First-principles data

Formula; Space group; System; Method; Remark; Result; measured
PdNi2Ga; P4/mmm; biaxially strained by +1.6% in the (110) plane; PET-OMat-S (machine-learned potential); -; wavenumber of the lowest-lying optical phonon at the Brillouin zone centre (negative if imaginary) 106.1 1/cm; -
V4Rh4Ga2BiSb; I-4; -; PET-MAD-S 1.6 (machine-learned potential); -; wavenumber of the lowest-lying optical phonon at the Brillouin zone centre (negative if imaginary) 73.42 1/cm; -
(1 0 0) orthorhombic BiCrO3 surface; -; outermost layer 2 O, subsurface Bi, from the bulk band edges; HSE06; -; conduction band minimum below the vacuum level 2.53 eV; -
glassy GeO2; -; hafnium atom occupying a germanium site (HfGe), site-averaged, EF at VBM, referenced to hcp Hf and elemental Ge; r²SCAN; "the same calculation in HSE06 failed its lab check; a learned potential made the glass"; "formation energy E^f[X^q] at q = +1 -5.19 eV; formation energy E^f[X^q] at q = 0 -5.08 eV"; -
Li3TlRh2O6; C2/m; -; r²SCAN; -; "closest Li–O contact distance 2.00 angstrom; closest Rh–O contact distance 2.07 angstrom; closest Tl–O contact distance 2.26 angstrom"; -
NaLiIn2Te4; I-4; +4.5% shear, axes [001] and [100]; PET-OMAD-S (machine-learned potential); -; "E_strain 1.826 meV/atom; τ 0.378 GPa"; -
BaZnAm2S5; I4/mcm; -; r²SCAN; -; "saturation magnetization 0.68 T; DOS spin polarization at EF 100 %"; -
La2NiPt4Sb3; P-4m2; -; r²SCAN; -; "Pt 5d PDOS per atom integrated over occupied states 9.1; platinum 5d band centre (filled states only, Fermi level at zero) -3.67 eV; Sb 5s PDOS per atom integrated over occupied states 1.5; antimony 5s band centre (filled states only, Fermi level at zero) -10.47 eV; Sb 5p PDOS per atom integrated over occupied states 3.4; antimony 5p band centre (filled states only, Fermi level at zero) -4.18 eV"; -
ScCrRh2; P4/mmm; -; r²SCAN; -; "modulus of rigidity 50.8 GPa; Young's modulus E 138 GPa; Poisson ratio 0.36; mass density 8.28 g/cm³; bulk modulus 164 GPa; elastic anisotropy (universal index) 3.4"; -
Sc2Fe2Ga2C; C2/m; -; r²SCAN; -; "Sc 3d PDOS at EF (states/eV/Sc atom) 0.43; Fe 3d PDOS at EF (states/eV/Fe atom) 0.55; Ga 4s PDOS at EF (states/eV/Ga atom) 0.022; Ga 4p PDOS at EF (states/eV/Ga atom) 0.27; C 2p PDOS at EF (states/eV/C atom) 0.13"; -
EuZn2Sn2; P4/nmm; -; r²SCAN; -; DOS at the Fermi level 0.20 per eV per atom; -
La3Y; C2/m; -; r²SCAN; -; "avg. Bader charge (La) -0.04 e; avg. Bader charge (Y) 0.11 e"; -
post-perovskite MgGeO3; Cmcm; -; revPBE0; -; cell volume per atom 9.2 Å3/atom; MgGeO3 (C2/c): volume 10.88 Å³/atom (293 K, diffraction)
Ti6TaMo2; C2/m; -; r²SCAN; metallic, and in good metals electrons carry most of the heat; "Pugh's ratio B/G 2.46; longitudinal wave velocity 5.50 km s⁻¹; transverse speed of sound 2.83 km s⁻¹; average sound speed v_avg 3.17 km s⁻¹; Debye temperature θD 368 K; minimal lattice thermal conductivity (k_min) 0.95 W m-1 K-1"; -
SrIr2P2; P3_221; -; HSE06; -; calculated Eg 0.62 eV; -
Li6Eu2P5; I4/mmm; -; r²SCAN; -; formation energy per atom -0.97 eV/atom; -